At the r2SCAN level, NaLa4Pd15 (R-3m) shows a density of 10.01 g/cm³, an energy above competing phases of 43 meV/atom, a cohesive energy of 4.57 eV/atom and a states at Fermi level of 0.35 per eV per atom.

At the RPBE level, calomel (mercury monochloride) (remark: it relaxed far from the starting structure; the highest polar mode's) shows a TO phonon at Γ of 268 cm⁻¹.

According to r²SCAN+rVV10, C22H26CdCl2N6O12 (P-1) has a field gradient Vzz (Cd) of -9.13 ×10²¹ V/m², a field gradient's asymmetry (Cd) of 0.67, a field gradient Vzz (Cl) of 0.47 ×10²¹ V/m², a field gradient's asymmetry (Cl) of 0.20, a quadrupole coupling size (Cl) of 0.938 MHz and a highest NQR line (Cl) of 0.472 MHz.

According to r2SCAN, ScZrPd2 (P4/mmm) has an interband ε2 (0.5 eV) of 63, an interband ε2 (0.75 eV) of 25, an interband ε2 (1 eV) of 15, an interband ε2 (1.25 eV) of 17, an interband ε2 (1.5 eV) of 13 and an interband ε2 (2 eV) of 5.9.

At the r²SCAN+rVV10 level, a hexagonal magnesium (0001)/monoclinic lutetium pyrosilicate (110) stack, coincidence cell 2 shows a shortest distance across of 2.08 Å and an interface dipole of 0.849 eV.

According to r2SCAN, CaIr2Si2 (P4/nmm) has a permittivity at 633 nm (ε1) of -3.6 and a permittivity at 633 nm (ε2) of 15.

According to r2SCAN, NbMo5 (Cmmm) has a superconducting temperature at other mu star (0.10) of 0.18 K and a superconducting temperature at other mu star (0.16) of 0.00 K.

In the lab, Lu (P63/mmc) shows a shear modulus of 27.2 GPa (hcp, 300 K), a Young's modulus of 68.6 GPa (CRC handbook value), a Poisson's ratio of 0.261 (hcp, 300 K), a C11 of 86.23 GPa (single crystal, ultrasonic), a C12 of 32 GPa (hcp, single crystal, 300 K) and a C13 of 28.1 GPa (hcp, single crystal, 147.4 K). At the r²SCAN+D3 level, lutecium (P63/mmc) shows an isotropic shear modulus of 37.3 GPa, an isotropic Young's modulus of 89.5 GPa, an isotropic Poisson's ratio of 0.198, an elastic constant C11 of 102 GPa, an elastic constant C12 of 34.4 GPa and an elastic constant C13 of 17.4 GPa.